Computed values

rock-salt MgS (Fm-3m), +1% biaxial strain in the (001) plane; GGA-PBEsol; volume per atom 17.6 Å3/atom [measured: unstrained MgS (Fm-3m): volume = 17.61 Å³/atom (diffraction)]
α-Ga, -0.5% uniaxial strain along [100]; revPBE+D3(BJ); volume per atom 19.3 Å3/atom [measured: unstrained Ga (Cmce): volume = 19.47 Å³/atom (diffraction)]
La4PSe3 (#221); GGA-PBEsol; volume per atom 27.1 Å3/atom
Mn2F5 (#4); r²SCAN+U; volume per atom 12.4 Å3/atom
GeSi3 (P-4m2); GFN1-xTB (tight binding); volume per atom 22.6 Å3/atom
tetragonal perovskite PbTiO3; GGA-PBE (remark: doubtful: it relaxed to a cell whose proportions differ from the given one's by over 8%); volume per atom 14.0 Å3/atom [measured: volume = 12.66 Å³/atom (90 K, diffraction)]
Gd(TeO3)F (#11); r2SCAN meta-GGA; volume per atom 18.4 Å3/atom
LaC4 (#12); r2SCAN meta-GGA; volume per atom 12.7 Å3/atom
YAlN2 (#156), -2% biaxial strain in the (0001) plane; GGA-PBEsol; volume per atom 13.8 Å3/atom
magnesite (MgCO3) (#167), -0.5% biaxial strain in the (0001) plane; GGA-PBEsol; volume per atom 9.2 Å3/atom [measured: unstrained MgCO3 (R-3c): volume = 9.32 Å³/atom (diffraction)]
La2AgAl3 (P6/mmm); r2SCAN meta-GGA; volume per atom 24.7 Å3/atom
Ra5Ba3Te8I8 (Cm); r2SCAN meta-GGA; volume per atom 42.3 Å3/atom
Li2CuSb (#216); r2SCAN meta-GGA; volume per atom 15.6 Å3/atom
Bi2In2Se3 (R-3m); r²SCAN+rVV10; volume per atom 28.1 Å3/atom
NaLiBa2F6 (R-3); GGA-PBEsol; volume per atom 13.9 Å3/atom
CrAs3O6 (#39); r²SCAN+U; volume per atom 14.3 Å3/atom
MgAlSiN3 (#4); GGA-PBEsol; volume per atom 10.6 Å3/atom
CoB (#221); RPBE; volume per atom 7.8 Å3/atom [measured: CoB (Pnma): volume = 7.86 Å³/atom (diffraction)]
ZrSiC2 (#156); PET-OMat-S (machine-learned potential); volume per atom 13.5 Å3/atom
La3InI3 (#221); r²SCAN+rVV10; volume per atom 38.5 Å3/atom
HfNbC2 (#166); GGA-PBEsol; volume per atom 11.6 Å3/atom
CaF2 (#225); r²SCAN+rVV10; volume per atom 13.3 Å3/atom [measured: volume = 13.59 Å³/atom (diffraction)]
KTiCl3 (#194); rev-vdW-DF2; volume per atom 23.8 Å3/atom
chalcopyrite ZnSiAs2 (#122); r²SCAN+rVV10; volume per atom 21.2 Å3/atom